Computed values

According to PET-OMat, anharmonic (SCPH), on a structure that the potential relaxed and DFT didn't, orthorhombic La3Si3F2 in Cmcm, No. 63 (temperature: 300) has a lowest static frequency in the superlattice at 300 K by SCPH in a learned potential of 38 cm⁻¹, a static frequency of the softest mode that doubles the cell at 300 K by SCPH in a learned potential of 87 cm⁻¹, an anharmonicity σ at 300 K by SCPH in a learned potential of 0.24, a vibrational free energy at 300 K by SCPH in a learned potential of -14.2 meV per atom and a temperature from which it is stable by SCPH in a learned potential of 0.0 K. At the r2SCAN+U level, orthorhombic BeMnAl2O6 in Pmn21, No. 31 (remark: the magnetic order is undecided) shows a magnetic moment of 0.00 μB/atom. At the optB88-vdW level, BaPd2P2 in I4/mmm shows a density of states within about 0.2 eV of the Fermi level of 0.423 states/eV per atom. At the DFT-r2SCAN level, half-Heusler YPdBi in F-43m shows a calculated band gap of 0.18 eV. Experiment gives it a band gap of 0.1 eV (4.6 K, scanning tunnelling spectroscopy). At the DFT-r2SCAN level, tetragonal RbAu4Sn5(100) in I-4, No. 82 shows a surface energy of 0.40 J/m2. According to DFT-HSE06, monoclinic ordered In0.75Al0.25P in Pm, No. 6 has a calculated least direct gap of 1.95 eV, a density of 4.24 g/cm³ and an energy above competing phases of 18 meV/atom. When In0.75Al0.25P (alloy, P63mc) is measured, the band gap is 2.05 eV (nanostructure, 300 K, cathodoluminescence). At the DFT-PBEsol level, cubic ordered Mg0.25Zn0.75O in P-43m, No. 215 shows a hole mass (harmonic mean over directions) of 0.610 m_e, a shear modulus (Hill average) of 40.30 GPa, a Young's modulus (Hill average) of 110.3 GPa, an elastic constant C11 of 164.7 GPa and an elastic constant C12 of 126.5 GPa. According to DFT-PBE, hexagonal close-packed Li (-1.5% [0001] uniaxial strain) has a density of states within about 0.2 eV of the Fermi level of 0.486 states/eV per atom, a mean Fermi velocity of 7.683 10⁵ m/s, a Drude plasma energy (mean over directions) of 6.580 eV, a Drude plasma energy (in the basal plane) of 6.531 eV, a Drude plasma energy (along c) of 6.678 eV and a resistivity times mean free path, ρλ (mean over directions) of 9.545 10⁻¹⁶ Ω m². Experimentally, unstrained Li (Im-3m) has a plasma energy of 6.4 eV (Drude fit to optical data) and a plasma energy of 6.4 eV (by fitting optical data). At the DFT-PBE level, hexagonal ZrCl3 in P63/mcm, No. 193 shows a volume of 34.2 Å³/atom. Experimentally, ZrCl3 (C2/m) has a volume of 40.84 Å³/atom (diffraction). According to DFT-PBEsol, trigonal AlBNP in P3m1, No. 156 (ε = -1.5% along [1-100], all other strain components zero) has a lowest optical phonon at the zone centre (negative if imaginary) of 176.9 cm⁻¹. According to DFT-PBEsol, cubic PbCl2 in Fm-3m, No. 225 has an elastic constant C44 of 8.41 GPa, a Poisson's ratio (Hill average) of 0.366, a longitudinal speed of sound in a polycrystal of 3.296 km/s, a transverse speed of sound in a polycrystal of 1.517 km/s and an elastic Debye temperature of 168.3 K. Measurements on PbCl2 (orthorhombic, Pnma) find a Poisson's ratio of 0.342 (298 K, Hill average of single-crystal constants, Brillouin scattering elastic constants), a longitudinal speed of sound of 2.698 km/s (single crystal, 298 K, isotropic Hill average from single-crystal elastic constants, Brillouin scattering), a transverse speed of sound of 1.323 km/s (single crystal, 298 K, isotropic Hill average from single-crystal elastic constants, Brillouin scattering) and a Debye temperature of 148.7 K (298 K, from elastic constants, from Hill average velocities, Brillouin scattering elastic constants). According to DFT-PBE, PbPd2O4 in I41/a has a density of 8.91 g/cm³, an energy above competing phases of -60 meV/atom, a cohesive energy of 3.94 eV/atom and a states at Fermi level of 0.53 per eV per atom. At the DFT-PBEsol level, Cd4S2TeSe in Pm (remark: doubtful) shows a hole mass (harmonic mean over directions) of 0.158 m_e. According to rigid-ion Morse (force field), ZrGe2SiO8 in Imm2 has a volume of 10.0 Å³/atom. At the DFT-PBEsol level, Cd2HgSeTe2 in I-4m2 shows a formation energy of -0.33 eV/atom. At the r2SCAN0 level, ScO(OH) in Pmn21 shows a volume of 9.4 Å³/atom. At the DFT-r2SCAN level, orthorhombic Ni4AlB4 in Immm, No. 71 shows a bulk modulus of 233 GPa. According to PET-OMAD-S (machine-learned potential), half-Heusler MgNiSb has a volume of 18.1 Å³/atom. At the DFT-r2SCAN level, TiP-type MoC shows a magnetic moment of 0.00 μB/atom. According to DFT-r2SCAN, LaPdZn4Ge2 in P4/mmm has a density of 7.30 g/cm³, an energy above competing phases of 24 meV/atom, a cohesive energy of 3.19 eV/atom and a states at Fermi level of 0.27 per eV per atom. At the PBEsol, quasi-harmonic to first order level, tetragonal Tm4RuHg2Tl in P4/mmm, No. 123 shows a mean linear thermal expansion at 300 K by PBEsol of 14.1 10⁻⁶/K, a mean linear thermal expansion from 300 to 1000 K by PBEsol of 14.3 10⁻⁶/K, a mean Grüneisen parameter at 300 K by PBEsol of 2.04 and a thermal pressure coefficient at 300 K by PBEsol of 3.77 MPa/K. At the r2SCAN+D3(BJ) level, the (110) surface of CaAl2C2 in P2/m (10.0 Å film) (remark: doubtful: it includes the strain energy of another functional's geometry) shows a surface energy of 0.76 J/m2. According to DFT-r2SCAN, B1 SiC (non-spin-polarized) has a shear modulus of 256 GPa and a Young's modulus of 584 GPa. In the lab, SiC (phase not stated) shows a shear modulus of 168 GPa (298 K). In the lab, SiC (α, P63mc) shows a Young's modulus of 420 GPa (ceramic, pressureless sintered, about 96-99% dense, with sintering additives). According to DFT-r2SCAN, tetragonal ZrNbGa6 in P4/mmm, No. 123 has a resistivity at 300 K of a square wire 8 nm wide in r2SCAN of 48.0 μΩ cm.